First-principles data

CdMn2TiO6 [R3, No. 146] by PBEsol -> lowest zone-center optical phonon frequency (negative if imaginary) 115.4 cm-1
YTiN2 [R-3m, No. 166], in the YHfN2 lattice by HSE06 -> lowest zone-center optical phonon frequency (negative if imaginary) 120.2 cm-1
aluminium selenide [Cc, No. 9], under biaxial strain of -1% in the (001) plane by r2SCAN -> lowest zone-center optical phonon frequency (negative if imaginary) 56.83 cm-1, average high-frequency dielectric constant 5.422, long-wavelength refractive index n∞ averaged over polarisation directions 2.328
Ga2Al4PNAs4 [Cm, No. 8], sheared by +3% between the [001] and [010] axes by PET-MAD-S 1.6 (machine-learned potential) -> lowest zone-center optical phonon frequency (negative if imaginary) 82.71 cm-1
Cu3Sn [P63/mmc, No. 194], under biaxial strain of +2% in the (0001) plane by PET-OMAD-S (machine-learned potential) -> lowest zone-center optical phonon frequency (negative if imaginary) 75.30 cm-1
BaCaPt [P4/nmm, No. 129] by PBEsol -> lowest zone-center optical phonon frequency (negative if imaginary) 41.91 cm-1
Ta2V5 [I4/mmm] by PBEsol -> lowest zone-center optical phonon frequency (negative if imaginary) 48.25 cm-1
Pb3Sn2CdTe6 [C2/m] by PBEsol -> lowest zone-center optical phonon frequency (negative if imaginary) 22.30 cm-1
MgGaAlSeS2Te [P1, No. 1], under biaxial strain of -0.8% in the (001) plane by r2SCAN -> lowest zone-center optical phonon frequency (negative if imaginary) 74.70 cm-1, average high-frequency dielectric constant 5.387, long-wavelength refractive index n∞ averaged over polarisation directions 2.321
Ga2AlN2P [P3m1, No. 156] by HSE06 -> lowest zone-center optical phonon frequency (negative if imaginary) 94.94 cm-1
Sc5Pt4Mg [P4/mmm] by MACE-MPA-0 (machine-learned potential) -> lowest zone-center optical phonon frequency (negative if imaginary) 40.69 cm-1
Cs2MgH4 [I4/mmm, No. 139], +1.6% [100] uniaxial strain by r2SCAN -> lowest zone-center optical phonon frequency (negative if imaginary) 60.80 cm-1
NbVPd8 [Cmmm, No. 65] by PET-OMat-S (machine-learned potential) -> lowest zone-center optical phonon frequency (negative if imaginary) 82.88 cm-1
GaCl2Br [C2/m, No. 12] by rVV10 -> lowest zone-center optical phonon frequency (negative if imaginary) 31.63 cm-1
ordered Sn0.5Ge0.5N [I-42d, No. 122] by PBEsol -> lowest zone-center optical phonon frequency (negative if imaginary) -232.3 cm-1
ordered Cs0.4Li0.6I [C2/m, No. 12], under an applied pressure of 2 GPa by PBEsol -> lowest zone-center optical phonon frequency (negative if imaginary) 37.44 cm-1, average high-frequency dielectric constant 3.756, long-wavelength refractive index n∞ averaged over polarisation directions 1.938
rhombohedral lanthanum aluminum oxide [R-3c, No. 167], under biaxial strain of -1.5% in the (0001) plane by r2SCAN -> lowest zone-center optical phonon frequency (negative if imaginary) -58.45 cm-1, average high-frequency dielectric constant 4.424, long-wavelength refractive index n∞ averaged over polarisation directions 2.103, ne − no -0.007 [lab value: unstrained LaAlO3 (R-3c): refractive index = 2 (single crystal, at 611 nm); unstrained LaAlO3 (perovskite, R-3c): electronic permittivity = 4.51 (single crystal, FTIR reflectivity with factorized TO-LO fit)]
InGa3PSb3 [Pmm2, No. 25] by r2SCAN -> lowest zone-center optical phonon frequency (negative if imaginary) 40.50 cm-1
zirconium(IV) sulfide [R-3m, No. 166], under biaxial strain of +1% in the (0001) plane by PET-OMAD-S+D3(BJ) (machine-learned potential) -> lowest zone-center optical phonon frequency (negative if imaginary) 28.07 cm-1
SnSiC [Imm2] by PBEsol -> lowest zone-center optical phonon frequency (negative if imaginary) 85.10 cm-1
Mg4Zn2S4TeSe [Cm, No. 8], sheared by +1.5% between the [001] and [010] axes by PET-OMat-S (machine-learned potential) -> lowest zone-center optical phonon frequency (negative if imaginary) 60.00 cm-1
PtCoSi2 [P21, No. 4] by MACE-MPA-0 (machine-learned potential) -> lowest zone-center optical phonon frequency (negative if imaginary) 80.03 cm-1
Sc2MnAuC [P4/mmm], at 4 GPa by r2SCAN (remark: not the ground state) -> lowest zone-center optical phonon frequency (negative if imaginary) 80.31 cm-1
NaBaAgSnS4 [I-4, No. 82], under an applied pressure of 3 GPa by r2SCAN -> lowest zone-center optical phonon frequency (negative if imaginary) 33.58 cm-1, average high-frequency dielectric constant 5.289, long-wavelength refractive index n∞ averaged over polarisation directions 2.300, ne − no -0.115
TiSn [P63/mmc, No. 194] by rVV10 -> lowest zone-center optical phonon frequency (negative if imaginary) 114.7 cm-1
Y2W [I4/mmm], at 8 GPa by PBEsol -> lowest zone-center optical phonon frequency (negative if imaginary) 122.6 cm-1
ZrPtNiGa [P-6m2, No. 187] by HSE06 -> lowest zone-center optical phonon frequency (negative if imaginary) 77.01 cm-1
ordered Sn0.3Ge0.1Si0.6 [R3m, No. 160], sheared by +2.25% between the [0001] and [11-20] axes by PET-MAD-S 1.6+D3(BJ) (machine-learned potential) -> lowest zone-center optical phonon frequency (negative if imaginary) 39.66 cm-1
Sr3Ag2Cd2P4 [P-3m1, No. 164] by PBEsol -> lowest zone-center optical phonon frequency (negative if imaginary) 46.50 cm-1
Ti2V3Mn [R-3m, No. 166] by r2SCAN -> lowest zone-center optical phonon frequency (negative if imaginary) 167.2 cm-1
IrPS [P213, No. 198] by r2SCAN -> lowest zone-center optical phonon frequency (negative if imaginary) 139.2 cm-1, average high-frequency dielectric constant 13.01, long-wavelength refractive index n∞ averaged over polarisation directions 3.607, ne − no 0.000
ordered CdSe0.5Te0.5 [P3m1, No. 156] by r2SCAN -> lowest zone-center optical phonon frequency (negative if imaginary) 30.46 cm-1